First-principles data

* GdMg (P4/mmm): r2SCAN shear modulus G 25 GPa, Young's modulus 62 GPa
* BAlN$_{2}$ (R3m, no. 160): PBEsol calculated lowest direct bandgap 3.639 eV
* Zr$_{3}$TaCN$_{3}$ (P4/mmm, no. 123): r2SCAN mass density 8.93 g/cm^3, crystal binding energy relative to isolated atoms 7.46 eV per atom
* Mn$_{2}$O$_{3}$ (manganese oxide) (Pbcn, no. 60), transition: Néel: r²SCAN+U fit to orders Curie–Weiss temperature Θ$_{CW}$ from exchange parameters fitted to magnetic orderings 34 K, magnon band width W$_{mag}$ (fit to spin configurations) 30 meV, spin-wave speed c from a spin model fitted to the energies of magnetic orderings 4.5 km s⁻¹; vs measured: Mn2O3 (phase not stated): Curie-Weiss temperature = -188 K
* Cs$_{2}$LiF$_{3}$ (cesium lithium fluoride) (Cmcm, no. 63): HSE06 calculated smallest direct band-gap energy E$_{g}$,dir 7.74 eV
* BaPoO$_{3}$ (R3c, no. 161): HSE06 formation energy ΔE$_{cp}$ relative to the most competing phases -41 meV/atom
* NaSrNiGe (sodium strontium nickel germanide) (Cmcm, no. 63): r²SCAN, for the best-conducting or the mean polarisation lowest plasmon energy ħω_p (highest-conductivity or averaged polarization) 4.56 eV
* ZnSiAsP (I212121): r²SCAN+rVV10 mass density 4.15 g/cm^3, formation energy ΔE$_{cp}$ relative to the most competing phases 8 meV/atom, crystal binding energy relative to isolated atoms 3.60 eV per atom
* CaAlSiH (P3m1): PBEsol bulk modulus B 56 GPa
* EuTiO$_{3}$(OH) (C2/m, no. 12): r2SCAN average volume per atom 12.1 Å3/atom
* Sr$_{2}$Ca$_{9}$O$_{11}$ (strontium calcium oxide) (P-1, no. 2): r2SCAN mass density 3.73 g/cm^3, formation energy ΔE$_{cp}$ relative to the most competing phases 20 meV/atom, crystal binding energy relative to isolated atoms 5.59 eV per atom
* Sr$_{3}$YSbTe$_{3}$ (P4/mmm, no. 123): r²SCAN+rVV10 with independent particles and HSE06's gap high-frequency dielectric constant ε$_{∞}$ in the independent-particle approximation 8.22, polarization anisotropy of the absorption onset 1.48 eV, photovoltaic efficiency limit for an absorber thickness of 500 nm 22.5 %, optical absorption coefficient α at 589 nm 7.32 per μm
* Zr$_{2}$MoO$_{4}$(PO$_{4}$)$_{2}$ (C2/c, no. 15): r²SCAN+U E$_{form}$ -2.90 eV per atom
* NiFeO$_{3}$ (nickel iron oxide) (R-3, no. 148): r²SCAN+U (remark: the magnetic order is undecided) largest local moment 3.51 Bohr magnetons, magnetisation μ$_{0M}$ 0.48 T, unsigned degree of spin polarisation at E$_{F}$ 100 %, energy of the lowest non-ferromagnetic order relative to the ferromagnetic state -57 meV per magnetic atom
* Sn$_{2}$(BF$_{4}$)Cl$_{3}$ (P31m, no. 157): rev-vdW-DF2 average volume per atom 19.1 Å3/atom
* Cs$_{2}$NaTlF$_{6}$ (cesium sodium thallium fluoride) (Fm-3m, no. 225): r2SCAN average volume per atom 18.2 Å3/atom
* Rb$_{2}$AgRhF$_{6}$ (rubidium silver rhodium fluoride) (Fm-3m, no. 225): r²SCAN+rVV10 calculated band gap 2.03 eV
* LaRhIn (P-62m): PBE average volume per atom 23.6 Å3/atom
* Pd$_{5}$Ga$_{3}$ intermetallic (Pbam, no. 55): PBE magnetic moment per atom 0.00 Bohr magnetons per atom
* WCl3 (R-3): r²SCAN+U+rVV10 mass density 5.03 g/cm^3, formation energy ΔE$_{cp}$ relative to the most competing phases -142 meV/atom
* GeSi$_{5}$(100) surface (Imm2, no. 44), H-passivated thin film, t = 7.8 Å: r2SCAN surface electron affinity χ 3.42 eV
* half-Heusler TaIrSn: r2SCAN calculated smallest direct band-gap energy E$_{g}$,dir 1.86 eV; vs measured: smallest direct gap = 2.4 eV (powder, diffuse reflectance)
* CaGa$_{3}$ intermetallic (Cmcm, no. 63): r²SCAN+rVV10 magnetic moment per atom 0.00 Bohr magnetons per atom
* CsCl-type LaAg (Pm-3m): PBE magnetic moment per atom 0.00 Bohr magnetons per atom
* Na$_{2}$ScInBr$_{6}$ (sodium scandium indium bromide) (Cmc2$_{1}$, no. 36): HSE06 calculated band gap 2.48 eV
* SiH$_{2}$F$_{2}$ (P2$_{1}$/c, no. 14): r²SCAN+D4 mass density 1.71 g/cm^3, formation energy ΔE$_{cp}$ relative to the most competing phases 24 meV/atom
* CuAu-type NaBi: PBEsol lowest optical phonon frequency at Γ (imaginary shown as negative) 99.97 cm^-1
* TlCo2SbO6 (C2/m), temperature: 300: Boltzmann equation in PET-MAD, on a structure that the potential relaxed and DFT didn't mean LTC at 300 K (phonon Boltzmann equation, machine-learned force field) 11.24 W m-1 K-1, largest eigenvalue of the κ$_{l}$ tensor at 300 K (MLIP + BTE) 17.61 W m-1 K-1, lowest directional lattice thermal conductivity at 300 K from the Boltzmann transport equation with a machine-learning interatomic potential 0.56 W m-1 K-1, lattice thermal conductivity anisotropy ratio κ$_{max}$/κ$_{min}$ at 300 K (BTE, machine-learned potential) 31.61, isotopically pure mean κ$_{L}$ at 300 K (MLIP, BTE) 11.32 W m-1 K-1, avg. phonon linewidth/frequency (300 K, BTE, ML potential) 1.9 %
* B2NP (P-4m2), +1% uniaxial strain along [001], other dimensions held: HSE06@PBE calculated lowest direct bandgap 1.413 eV
* MoSTe (R3m, no. 160): PBE+D3(BJ) lowest optical phonon frequency at Γ (imaginary shown as negative) 162.1 cm^-1
* half-Heusler TaFeSb: GW (G0W0@PBE) calculated lowest direct bandgap 0.973 eV
* Mo$_{2}$O$_{6}$·H$_{2}$O (Cmc2$_{1}$, no. 36): r²SCAN+rVV10 static relative permittivity 61.5